r2SCAN shifted to the HSE06 gap predicts that Sn<sub>6</sub>NbOF<sub>15</sub> [Cc, no. 9] has a refractive index at 589 nm (along b) of 1.76, a refractive index at 589 nm (at 23° from a) of 1.78 and a refractive index at 589 nm (at 24° from c) of 1.87.

r2SCAN shifted to the HSE06 gap gives LaCrO4Cl [C2/m] a refractive index at 589 nm (along b) of 2.01, a refractive index at 589 nm (along c) of 2.15 and a refractive index at 589 nm (perpendicular to the bc plane) of 2.19.

r2SCAN+U shifted to the HSE06 gap predicts that Ti<sub>3</sub>V<sub>2</sub>W(PO<sub>4</sub>)<sub>6</sub> [R3, no. 146] has a refractive index at 589 nm (across c) of 1.82 and a refractive index at 589 nm (along c) of 1.10.

r2SCAN+U shifted to the HSE06 gap predicts that CdCr<sub>2</sub>(P<sub>2</sub>O<sub>7</sub>)<sub>2</sub> [P-1, no. 2] has a refractive index at 589 nm (at 41° from a) of 1.75, a refractive index at 589 nm (at 35° from b) of 1.76 and a refractive index at 589 nm (at 44° from c) of 1.78.

r2SCAN+rVV10 shifted to the HSE06 gap gives C<sub>6</sub>H<sub>4</sub>N<sub>8</sub>O<sub>3</sub> [C2/c, no. 15] a refractive index at 589 nm (at 52° from c) of 1.51, a refractive index at 589 nm (at 36° from a) of 1.94 and a refractive index at 589 nm (along b) of 2.11.

r2SCAN+rVV10 shifted to the HSE06 gap gives CsLiCeCl<sub>6</sub> [P-31c, no. 163] a refractive index at 589 nm (across c) of 1.77 and a refractive index at 589 nm (along c) of 1.74.

r2SCAN shifted to the HSE06 gap + spin-orbit coupling gives Fr<sub>4</sub>HgBi<sub>2</sub> [R-3m, no. 166] a refractive index at 589 nm (across c) of 2.74 and a refractive index at 589 nm (along c) of 4.00.

r2SCAN+U+rVV10 shifted to the HSE06 gap gives Fe<sub>2</sub>SbBr<sub>8</sub> [C2/m, no. 12] a refractive index at 589 nm (at 33° from c) of 1.82, a refractive index at 589 nm (along b) of 2.11 and a refractive index at 589 nm (at 35° from a) of 2.34.

r2SCAN shifted to the HSE06 gap predicts that Li3HoEr2Se6 [C2/m] has a refractive index at 589 nm (perpendicular to the ab plane) of 2.52, a refractive index at 589 nm (along b) of 2.67 and a refractive index at 589 nm (along a) of 2.67.

r2SCAN+rVV10 shifted to the HSE06 gap predicts that AgMgInSe<sub>3</sub> [Cm, no. 8] has a refractive index at 589 nm (along b) of 2.62, a refractive index at 589 nm (at 3° from a) of 2.72 and a refractive index at 589 nm (nearly perpendicular to the ab plane) of 2.79.

r2SCAN shifted to the HSE06 gap gives NaCd<sub>2</sub>AlS<sub>4</sub> [I-42m, no. 121] a refractive index at 589 nm (across c) of 2.23 and a refractive index at 589 nm (along c) of 2.20.

r2SCAN+rVV10 shifted to the HSE06 gap predicts that Tl<sub>2</sub>SrTe<sub>2</sub> [R-3m, no. 166] has a refractive index at 589 nm (across c) of 3.60 and a refractive index at 589 nm (along c) of 3.45.

r2SCAN+rVV10 shifted to the HSE06 gap gives AgBiP2S6 [P-1] a refractive index at 589 nm (at 43° from b) of 2.91, a refractive index at 589 nm (at 20° from a) of 3.09 and a refractive index at 589 nm (at 49° from c) of 3.11.

r2SCAN+U shifted to the HSE06 gap predicts that CoV<sub>3</sub>O<sub>8</sub> [Iba2, no. 45] has a refractive index at 589 nm (along a) of 2.33, a refractive index at 589 nm (along b) of 2.24 and a refractive index at 589 nm (along c) of 2.35.

r2SCAN+rVV10 shifted to the HSE06 gap gives TlAg2RhCl8 [P2/m] a refractive index at 589 nm (at 43° from a) of 2.66, a refractive index at 589 nm (along b) of 2.89 and a refractive index at 589 nm (at 46° from c) of 3.87.

r2SCAN+rVV10 shifted to the HSE06 gap gives C<sub>5</sub>H<sub>6</sub>ClN<sub>3</sub>O [Pnma, no. 62] a refractive index at 589 nm (along a) of 1.77, a refractive index at 589 nm (along b) of 1.50 and a refractive index at 589 nm (along c) of 1.84.

r2SCAN+U+rVV10 shifted to the HSE06 gap gives Tl<sub>2</sub>MnGeBr<sub>6</sub> [R-3, no. 148] a refractive index at 589 nm (across c) of 2.41 and a refractive index at 589 nm (along c) of 2.35.

r2SCAN shifted to the HSE06 gap predicts that Ag<sub>2</sub>InF<sub>5</sub> [Cmcm, no. 63] has a refractive index at 589 nm (along a) of 1.56, a refractive index at 589 nm (along b) of 1.57 and a refractive index at 589 nm (along c) of 1.62.

r2SCAN+rVV10 shifted to the HSE06 gap predicts that Rb<sub>2</sub>BiPuS<sub>4</sub> [P2/m, no. 10] has a refractive index at 589 nm (perpendicular to the ab plane) of 2.27, a refractive index at 589 nm (along a) of 2.47 and a refractive index at 589 nm (along b) of 2.52.

r2SCAN+rVV10 shifted to the HSE06 gap gives RbSrLaBr<sub>6</sub> [P-31c, no. 163] a refractive index at 589 nm (across c) of 1.71 and a refractive index at 589 nm (along c) of 1.69.

r2SCAN+rVV10 shifted to the HSE06 gap gives RbHoSnBr<sub>6</sub> [P312, no. 149] a refractive index at 589 nm (across c) of 2.00 and a refractive index at 589 nm (along c) of 1.92.

r2SCAN shifted to the HSE06 gap predicts that BaCu2O4 [I41/a] has a refractive index at 589 nm (across c) of 2.77 and a refractive index at 589 nm (along c) of 3.62.

r2SCAN+rVV10 shifted to the HSE06 gap predicts that BaAu<sub>2</sub>SiS<sub>4</sub> [I222, no. 23] has a refractive index at 589 nm (along a) of 2.70, a refractive index at 589 nm (along b) of 2.64 and a refractive index at 589 nm (along c) of 2.66.

r2SCAN+U shifted to the HSE06 gap gives MgCr<sub>2</sub>O<sub>6</sub> [C2/m, no. 12] a refractive index at 589 nm (at 5° from c) of 2.15, a refractive index at 589 nm (nearly perpendicular to the bc plane) of 2.33 and a refractive index at 589 nm (along b) of 2.34.

r2SCAN+U shifted to the HSE06 gap gives TiTaO<sub>4</sub> [Pc, no. 7] a refractive index at 589 nm (along b) of 2.28, a refractive index at 589 nm (at 30° from a) of 2.36 and a refractive index at 589 nm (at 30° from c) of 2.40.

r2SCAN+rVV10 shifted to the HSE06 gap gives C<sub>14</sub>H<sub>8</sub>Mn<sub>2</sub>N<sub>12</sub>W [P-1, no. 2] a refractive index at 589 nm (at 21° from b) of 1.78, a refractive index at 589 nm (at 12° from c) of 1.88 and a refractive index at 589 nm (at 30° from a) of 1.92.

r2SCAN+rVV10 shifted to the HSE06 gap gives LaInSe<sub>2</sub> [Amm2, no. 38] a refractive index at 589 nm (along a) of 3.77, a refractive index at 589 nm (along b) of 4.42 and a refractive index at 589 nm (along c) of 4.42.

Experiment gives ZnSb (Pbca) a refractive index of 4.25 (single crystal, along b, polarised mid-infrared interference fringes) and a refractive index of 4.3 (single crystal, along c, polarised mid-infrared interference fringes). r2SCAN shifted to the HSE06 gap gives orthorhombic ZnSb [Pbca] a refractive index at 589 nm (along a) of 7.60, a refractive index at 589 nm (along b) of 5.38 and a refractive index at 589 nm (along c) of 5.32.

r2SCAN shifted to the HSE06 gap gives KAm(SO4)2 [P-1] a refractive index at 589 nm (at 28° from b) of 1.65, a refractive index at 589 nm (at 50° from c) of 1.67 and a refractive index at 589 nm (at 39° from a) of 1.69.

r2SCAN+rVV10 shifted to the HSE06 gap predicts that Tl<sub>4</sub>CePm<sub>3</sub>S<sub>8</sub> [R-3m, no. 166] has a refractive index at 589 nm (across c) of 2.52 and a refractive index at 589 nm (along c) of 2.54.

r2SCAN shifted to the HSE06 gap predicts that K<sub>3</sub>LiAs<sub>2</sub>O<sub>7</sub> [C222<sub>1</sub>, no. 20] has a refractive index at 589 nm (along a) of 1.63, a refractive index at 589 nm (along b) of 1.62 and a refractive index at 589 nm (along c) of 1.61.

r2SCAN+rVV10 shifted to the HSE06 gap gives CsTaH<sub>2</sub>Cl<sub>8</sub> [P-1, no. 2] a refractive index at 589 nm (at 38° from a) of 1.86, a refractive index at 589 nm (at 38° from b) of 1.89 and a refractive index at 589 nm (at 40° from c) of 1.94.